Crystal	Symmetry	System	expt.	Theory	Remark	Result
Al4CuPt2	No. 12	-	-	PET-OMat-S (machine-learned potential)	-	formation energy -0.63 eV/atom
Ni4ScMg	No. 216	Sc_Ni (q = 0) defect, 24-atom cell, from the pure elements	-	LDA	doubtful: it includes the strain energy of another functional's geometry	formation energy 0.53 eV
Zn4MgO5	No. 156	Mg_i defect	-	HSE06	further charges may be stable	transition level above valence band (+2/+1) 2.50 eV; transition level below conduction band (+2/+1) 0.22 eV; transition level above valence band (+1/0) 2.67 eV; transition level below conduction band (+1/0) 0.05 eV
NS2	No. 204	-	-	r2SCAN+D3(BJ)	-	computed smallest direct gap 0.446 eV
GaEu3P3	No. 64	-	a = 18.543, b = 6.335, c = 12.276 Å (diffraction, on the paper's own axes)	PBE+U	-	lattice constant a 18.65 Å; lattice constant b 6.363 Å; lattice constant c 12.33 Å
RhEuF6	No. 2	-	-	r2SCAN shifted to the HSE06 gap	-	computed onset above band gap 0.00 eV; onset of direct absorption at 10 per μm 2.29 eV; direct absorption at 589 nm 0.00 per μm
LiGeBO4	I-4	holes	-	HSE06 + spin-orbit coupling	-	highest power factor over relaxation time (300 K) 32 ×10¹⁰ W/(m K² s); highest power factor over relaxation time (600 K) 41 ×10¹⁰ W/(m K² s); highest power factor over relaxation time (900 K) 41 ×10¹⁰ W/(m K² s)
WYN3	No. 63	at 600 K	-	r2SCAN	-	lattice thermal conductivity (a) 12 W/(m K); lattice thermal conductivity (b) 3.4 W/(m K); lattice thermal conductivity (c) 7.0 W/(m K)
Cd4Te3Se(11-20)	No. 160	Cd4Te3Se-terminated, with Cd4Te3Se beneath	-	r2SCAN+rVV10	-	surface energy 0.37 J/m2
GaPt2ScSr	No. 119	-	-	r2SCAN	-	elastic constant (C11) 120 GPa; elastic constant (C12) 79.8 GPa; elastic constant (C13) 80.4 GPa; elastic constant (C33) 157 GPa; elastic constant (C44) 26.1 GPa; elastic constant (C66) 43.9 GPa
Al12CaO19	No. 186	-	-	r2SCAN	-	largest Pockels coefficient 0.77 pm/V; largest n3r 4.11 pm/V; largest n3r over the permittivity along the field 0.28 pm/V
AlMo4V5	No. 123	-	-	r2SCAN	-	plasma frequency 3.83 eV; rms Fermi velocity 4.10 ×10⁵ m/s; resistivity times mean free path 15.1 ×10⁻¹⁶ Ω m²; lowest plasma frequency 1.99 eV; highest plasma frequency 4.48 eV; resistivity times mean free path along best axis 11.3 ×10⁻¹⁶ Ω m²